Calculated properties

- sodalite-type Al₆Cd₄O₁₂Te: DFT-r2SCAN strongest Raman line 123 cm-1, strongest Raman line percent of area 27, strongest Raman line efficiency 43 ×10⁻⁹ per cm per sr, total Raman efficiency 160 ×10⁻⁹ per cm per sr, mean electronic permittivity 3.29
- LaO₁₂Y₇ in No. 15: DFT-r2SCAN strongest Raman line 360 cm-1, strongest Raman line percent of area 20, strongest Raman line efficiency 48 ×10⁻⁹ per cm per sr, total Raman efficiency 240 ×10⁻⁹ per cm per sr, mean electronic permittivity 3.79
- CCdFKO₃ in No. 188: DFT-r2SCAN strongest Raman line 267 cm-1, strongest Raman line percent of area 36, strongest Raman line efficiency 58 ×10⁻⁹ per cm per sr, total Raman efficiency 160 ×10⁻⁹ per cm per sr, mean electronic permittivity 2.52
- ZnIn2Se4 in I-4: r2SCAN+rVV10 and r2SCAN strongest Raman line 136 cm-1, strongest Raman line percent of area 51, strongest Raman line efficiency 4300 ×10⁻⁹ per cm per sr, total Raman efficiency 8400 ×10⁻⁹ per cm per sr, mean electronic permittivity 6.87 [measured: ZnIn2Se4 (I-4): electronic permittivity = 6.84 (film, nanostructure, transmittance and reflectance)]